Experimentally, unstrained SiC (P63mc) has a volume of 10.34 Å³/atom (diffraction). wurtzite silicon carbide (+0.75% biaxial strain in the (11-20) plane) was studied in GFN1-xTB (tight binding), where its volume equals 11 A^3/atom.

C2N4Zr9 [P-3c1] was studied in r2SCAN, where its volume equals 15 A^3/atom.

In16Ni3Y4 [P4/mmm] was studied in r2SCAN, where its volume equals 22 A^3/atom.

O5RuSr [P4/mcc] was studied in r2SCAN, where its volume equals 12 A^3/atom.